{"formula": "AlOScY2", "sg": "P4/mmm", "xc": "r²SCAN", "interband ε2 averaged over 800–2500 nm": 15}
{"formula": "Pd3Pt4In2", "sg": "C2/m", "xc": "r²SCAN", "imaginary part of the interband dielectric function at 0.5 eV": 73, "imaginary part of the interband dielectric function at 0.75 eV": 54, "imaginary part of the interband dielectric function at 1 eV": 44, "imaginary part of the interband dielectric function at 1.25 eV": 37, "imaginary part of the interband dielectric function at 1.5 eV": 34, "imaginary part of the interband dielectric function at 2 eV": 22}
{"formula": "BeCdS2", "sg": "Pna21", "xc": "r²SCAN", "density of states effective mass for electrons [m_e]": 0.30, "CB effective density of states at room temperature [cm⁻³]": 4.1e+18, "ΔE to next CB [eV]": 0.72, "mh* [m_e]": 1.1, "valence-band density-of-states effective mass [m_e]": 1.3, "Nv at room temperature [cm⁻³]": 3.7e+19}
{"formula": "PtTa2V", "sg": "P42/mmc", "xc": "r²SCAN", "real part ε1 of the complex permittivity for 633 nm light": -1.8, "imaginary relative permittivity (2nk) at 633 nm": 34}
{"formula": "F2H4N2Sn", "sg": "C2/m", "xc": "r2SCAN+rVV10 and r2SCAN", "frequency ω of the strongest infrared-active mode [cm⁻¹]": 3339, "intensity of the strongest IR band [km/mol]": 1234, "IR intensity summed over all modes [km/mol]": 3840, "highest polar LO phonon frequency [cm⁻¹]": 3514}
{"formula": "Ir2RhY3", "sg": "Cmmm", "xc": "r²SCAN", "g(EF) [per eV per atom]": 0.34}
{"formula": "Li4GeO4", "sg": "Cmcm", "xc": "r²SCAN", "m*h,∥c [m_e]": 1.6, "mh* (∥ a) [m_e]": 7.1, "hole mass along the b-axis [m_e]": 8.1}
{"formula": "chalcopyrite silver aluminum sulfide", "xc": "r²SCAN", "modulus of rigidity [GPa]": 21, "tensile modulus [GPa]": 56}
{"formula": "Ba2MgSb2", "sg": "P-3m1", "xc": "LDA", "volume per atom [Å^3/atom]": 36.6}
{"formula": "chalcopyrite copper gallium sulfide", "xc": "HSE", "theoretical smallest direct gap [eV]": 2.146, "observed": "band gap 2.4 eV (chalcopyrite, 300 K)"}
{"formula": "AuPd4Pt4", "sg": "I4/mmm", "xc": "r²SCAN", "σ_abs/V for a small spherical nanoparticle in water at λ = 400–700 nm [μm²/μm³]": 14, "σ_abs/V for a small spherical nanoparticle in water at λ = 700–1350 nm [μm²/μm³]": 2.6}
{"formula": "BaO8SbV2", "sg": "P-3", "case": "121Sb Mössbauer parameters", "xc": "r²SCAN", "isomer shift at Sb nuclei (InSb standard) [mm/s]": 2.71, "signed quadrupole coupling constant (QCC) of Sb [mm/s]": 1.49, "principal EFG component Vzz at the Sb site [×10²¹ V/m²]": -3.40, "asymmetry parameter of the electric field gradient at Sb": 0.00}
{"formula": "ordered CuAl5Te0.2S7.8", "sg": "P1", "xc": "r2SCAN+rVV10", "energy above the convex hull of competing phases [meV/atom]": 44}
{"formula": "Zn5Se4S", "sg": "P3m1", "case": "at 300 K", "xc": "r²SCAN", "a-axis lattice thermal conductivity of a single 100 nm grain [W/(m·K)]": 6.6, "intragrain lattice thermal conductivity along b for a grain size of 100 nm [W/(m·K)]": 6.6, "phonon thermal conductivity in the c direction inside one 100 nm grain [W/(m·K)]": 3.6}
{"formula": "Ba4Se2IBr", "sg": "P2/m", "xc": "r2SCAN+rVV10", "CIELAB lightness L*": 21, "CIELAB red-green coordinate a*": 23, "CIE 1976 b* coordinate": -10, "C*ab": 25}
{"formula": "K2NiF4-type Ba2O4Ru", "sg": "I4/mmm", "xc": "r²SCAN", "volume per atom [Å^3/atom]": 15.3}
{"formula": "A-type yttrium oxide", "sg": "P-3m1", "xc": "PET-OMat-S (machine-learned potential)", "C44 [GPa]": 73.17, "Poisson's ratio νH in the Hill approximation": 0.369, "longitudinal sound velocity vl (polycrystalline) [km s⁻¹]": 5.987, "isotropic aggregate VS [km s⁻¹]": 2.727, "Debye temperature derived from elastic moduli [K]": 382.0, "observed": "Y2O3 (Ia-3): Poisson's ratio 0.298 (293 K), transverse speed of sound 3.712 km/s (polycrystal, 99.7% dense, ultrasonic); Y2O3 (bixbyite, Ia-3): Debye temperature 460 K; Y2O3 (cubic, Ia-3): longitudinal speed of sound 6.66 km/s (polycrystal, 298 K, resonance)"}
{"formula": "CaCu5-type Cu5Sr", "sg": "P6/mmm", "xc": "r²SCAN", "imaginary part of the interband dielectric function at 3 eV": 7.2, "imaginary part of the interband dielectric function at 5 eV": 4.4}
{"formula": "CuAl0.1Sc0.9O2", "sg": "P63/mmc", "case": "random substitutional alloy", "xc": "HSE", "theoretical band-gap energy [eV]": 3.64}
{"formula": "CoNi", "sg": "Pmma", "xc": "r²SCAN", "magnetic moment at the Co site [Bohr magnetons]": 2.04, "magnetic moment at the Ni site [Bohr magnetons]": 0.80, "observed": "CoNi (Fm-3m): ordered moment 1.8 μB (for Co, neutron diffraction), ordered moment 0.6 μB (for Ni, neutron diffraction)"}
{"formula": "C2N2Zn", "sg": "I-42d", "xc": "HSE06+D3", "volume per atom [Å^3/atom]": 21.3}
{"formula": "C5H14Cl2N2O3Pt", "sg": "P-1", "xc": "r2SCAN+rVV10 shifted to the HSE06 gap", "long-wavelength refractive index": 1.73, "ion-clamped dielectric constant": 2.98, "real part of the complex refractive index at 589 nm": 1.75, "static electronic birefringence": 0.170, "birefringence Δn at 589 nm": 0.190, "Abbe value": 35}
{"formula": "LaNiGa6", "sg": "P4/mmm", "xc": "r²SCAN", "wavelength at the reflectance minimum [nm]": 670, "reflectivity at the dip wavelength [%]": 54}
{"formula": "ordered Ta0.5Nb0.5Pd", "sg": "P4/mmm", "xc": "HSE", "remark": "doubtful", "average Fermi velocity [10⁵ m/s]": 5.342}
{"formula": "Al4Ir3La2Pd", "sg": "P-4m2", "xc": "r²SCAN", "number of 4d electrons per palladium atom in filled states": 9.3, "Pd 4d-band center vs. EF (occupied states) [eV]": -3.97, "number of 3p electrons per aluminum atom in filled states": 2.0, "Al 3p-band center vs. EF (occupied states) [eV]": -3.36}
{"formula": "Cu2As", "sg": "P4/nmm", "xc": "GGA-PBEsol", "minimum optical phonon frequency ω_min at the Γ point (imaginary modes negative) [cm⁻¹]": 72.06}
{"formula": "bismuth selenite", "sg": "P21/c", "case": "F_{O} defect, site 4e at 0.06 0.05 0.43", "xc": "r2SCAN with HSE06 band edges", "no. of unpaired electrons for defect charge +1": 0.00, "no. of unpaired electrons for defect charge 0": 1, "no. of unpaired electrons for defect charge -1": 0.00}
{"formula": "Mg4Hf", "sg": "I4/mmm", "xc": "r²SCAN", "Drude plasma frequency [eV]": 4.94, "Fermi velocity vF (rms) [×10⁵ m/s]": 6.58, "product of resistivity and mean free path [×10⁻¹⁶ Ω m²]": 14.1, "min. plasma freq. [eV]": 3.36, "max. plasma freq. [eV]": 5.56, "ρ × λ (best axis) [×10⁻¹⁶ Ω m²]": 11.3}
{"formula": "Ag5SSe2(100) slab", "sg": "Imm2", "case": "4.4 Å film", "xc": "HSE", "theoretical band-gap energy [eV]": 0.00}
{"formula": "La5AgS8", "sg": "I-4", "case": "+0.8% biaxial strain in the (100) plane", "xc": "GGA-PBEsol", "remark": "doubtful", "mh* (harmonic average over directions) [m_e]": 1.082}
{"formula": "Gd3O7U", "sg": "P-1", "xc": "HSE", "largest magnitude of the magnetisation integrated over one Gd-centred atomic sphere [Bohr magnetons]": 6.88, "largest magnitude of the magnetisation integrated over one U-centred atomic sphere [Bohr magnetons]": 0.86}
{"formula": "Al2CPdTa3", "sg": "Fd-3m", "xc": "r²SCAN", "stiffness coefficient c11 [GPa]": 392, "stiffness coefficient c12 [GPa]": 128, "stiffness coefficient c44 [GPa]": 153}